{"compound": "Sr₂In₃Ge₂", "space_group": "C2/m", "method": "r2SCAN meta-GGA", "real part ε_1 of the complex permittivity for 633 nm light": -5.7, "imaginary part of the relative permittivity at 633 nm": 21}
{"compound": "Zn₂PtO₄", "space_group": "P4₃22", "system": "n-type carriers", "method": "HSE06+SOC", "maximum S²σ/τ at 300 K [×10¹⁰ W/(m K² s)]": 10, "maximum S²σ/τ at 600 K [×10¹⁰ W/(m K² s)]": 24, "maximum S²σ/τ at 900 K [×10¹⁰ W/(m K² s)]": 34}
{"compound": "Mg2SeTe", "space_group": "R-3m", "method": "PBEsol+D4", "effective mass of electrons [m_0]": 0.24}
{"compound": "BaZrO₃(100)/Si(100) interface", "method": "r2SCAN+rVV10 with HSE06 band edges", "valence band offset of BaZrO₃ with respect to Si [eV]": -3.16, "conduction band offset of BaZrO₃ with respect to Si [eV]": 0.403}
{"compound": "Ag2HgSiTe3Se", "space_group": "Cm", "method": "r2SCAN+rVV10", "ΔH_f [eV/atom]": -0.14}
{"compound": "CsCl-type RuAl", "method": "r2SCAN+D3", "isotropic modulus of rigidity [GPa]": 121, "effective isotropic Young modulus Y [GPa]": 309, "ν_iso": 0.276, "elastic tensor component C11 [GPa]": 359, "elastic tensor component C12 [GPa]": 165, "elastic tensor component C13 [GPa]": 165, "measured": "shear modulus 106 GPa (polycrystal, experimental column of Table 8), Young's modulus 267 GPa (B2), Poisson's ratio 0.28 (polycrystal, experimental column of Table 8)"}
{"compound": "Ba2MgGa2P4", "space_group": "C2/m", "system": "La on Ba's site", "method": "HSE06 hybrid DFT", "charge-state transition level (+/0) referenced to the VBM [eV]": 0.90, "charge-state transition level (+/0) under the CBM [eV]": 0.01}
{"compound": "CdZn₄Se₅", "space_group": "I-4m2", "method": "r2SCAN meta-GGA", "mean Cd Bader volume [Å^3]": 21.6, "mean Zn Bader volume [Å^3]": 14.8, "mean Se Bader volume [Å^3]": 31.6}
{"compound": "Ti₂Pd₂AlSb", "space_group": "I-42d", "system": "C(Sb)", "method": "DD-RSH-CAM", "charge-state transition level (+/0) under the CBM [eV]": 0.56, "charge-state transition level (0/−) referenced to the VBM [eV]": 0.38, "charge-state transition level (0/−) under the CBM [eV]": 0.25}
{"compound": "MnPdAl2", "space_group": "P4/mmm", "method": "BEEF-vdW", "volume per atom [Å3/atom]": 13.9}
{"compound": "MnV₂O₄", "space_group": "P2₁/c", "method": "r2SCAN+U", "splitting between the top valence band and the next same-spin band [eV]": 0.00}
{"compound": "Gd(OH)₃", "space_group": "P6₃/m", "method": "r2SCAN meta-GGA", "electron DOS effective mass [m_0]": 0.60, "conduction band effective density of states N_c at 300 K [cm⁻³]": 1.2e+19, "energy of the next same-spin conduction band above the lowest conduction band [eV]": 0.62, "hole effective mass [m_0]": 1.4, "effective hole mass for density of states calculations [m_0]": 1.6, "effective valence band density of states (300 K) [cm⁻³]": 4.9e+19}
{"compound": "PrRh₂B₂C", "space_group": "I4/mmm", "method": "r2SCAN meta-GGA", "Im ε_inter at ħω = 0.5 eV": 27, "Im ε_inter at ħω = 0.75 eV": 25, "Im ε_inter at ħω = 1 eV": 21, "Im ε_inter at ħω = 1.25 eV": 20, "Im ε_inter at ħω = 1.5 eV": 17, "Im ε_inter at ħω = 2 eV": 17}
{"compound": "In3AsP2", "space_group": "Cc", "method": "r2SCAN+SOC", "remark": "The undoped crystal's own electrons and holes change the coefficient by 10 μV/K or more up to 10¹⁸ per cm³ at 900 K, and the second set's often at heavier doping and lower temperature too. Those values hang on the gap, and on giving electrons and holes the same relaxation time. r2SCAN usually makes a gap too narrow. HSE06 gives these bands a gap of 1.02 eV", "intrinsic Seebeck coefficient at 600 K [μV/K]": -446, "intrinsic Seebeck coefficient at 900 K [μV/K]": -277}
{"compound": "cubic inverse perovskite Sr₃SiO (110)", "method": "r2SCAN+rVV10", "surface energy [J m⁻²]": 0.75}
{"compound": "Mn₄Se₃S₂", "space_group": "C2/m", "method": "r2SCAN meta-GGA", "elastic tensor component C11 [GPa]": 88.8, "elastic tensor component C12 [GPa]": 36.8, "elastic tensor component C13 [GPa]": 35.1, "elastic tensor component C22 [GPa]": 115, "elastic tensor component C23 [GPa]": 31.8, "elastic tensor component C33 [GPa]": 116}
{"compound": "MgWO4", "space_group": "Pbcn", "method": "r2SCAN+SOC", "spin-orbit-induced spin splitting in the valence band [meV]": 0.00, "valence-band spin-splitting coefficient α [eV Å]": 0.00, "conduction band spin-splitting energy [meV]": 0.00, "coefficient α of the linear-in-k spin splitting in the conduction band [eV Å]": 0.00}
{"compound": "TaSe3", "space_group": "P21/m", "system": "at 300 K", "method": "r2SCAN+rVV10", "remark": "metallic, and in good metals electrons carry most of the heat; the lattice part leaves out scattering by electrons, so may be too high", "intragrain lattice thermal conductivity along a for a grain size of 100 nm [W/m·K]": 0.47, "b-axis lattice thermal conductivity of a single 100 nm grain [W/m·K]": 5.7, "lattice thermal conductivity along the c axis within a single 100 nm grain [W/m·K]": 0.91}
{"compound": "amorphous Ga₄₀O₆₀", "system": "S(Ga), site average", "method": "HSE06 hybrid DFT", "remark": "this method failed its lab check; a learned potential made the glass", "effective Hubbard U in charge state +2 [eV]": -2.60, "effective Hubbard U in charge state +1 [eV]": 2.67}
{"compound": "Pnnm Zr2Se(010) on P21/m MoTe2(001)", "method": "r2SCAN+rVV10", "work of separation per unit area [J m⁻²]": 1.54, "shortest interfacial contact distance [Å]": 2.91, "contact potential difference V_CPD [eV]": -0.93}
{"compound": "Zr(SeO₃)₂", "space_group": "P2₁/c", "method": "HSE06 hybrid DFT", "theoretical band gap E_g [eV]": 5.33}
{"compound": "BaSe₃", "space_group": "P-42₁m", "system": "n-type carriers", "method": "r2SCAN+SOC", "S at carrier concentration 1e+18 cm⁻³ and T = 900 K [μV/K]": -683, "S at carrier concentration 1e+19 cm⁻³ and T = 900 K [μV/K]": -492, "S at carrier concentration 1e+20 cm⁻³ and T = 900 K [μV/K]": -302, "S at carrier concentration 1e+21 cm⁻³ and T = 900 K [μV/K]": -141}
{"compound": "Ba₂SrWO₆", "space_group": "C2/m", "method": "r2SCAN meta-GGA", "elastic tensor component C46 [GPa]": -8.3}
{"compound": "Na₃Sr₂TaO₆", "space_group": "C2/m", "method": "r2SCAN meta-GGA", "remark": "without LO-TO splitting", "ω_max(Γ) [cm-1]": 661}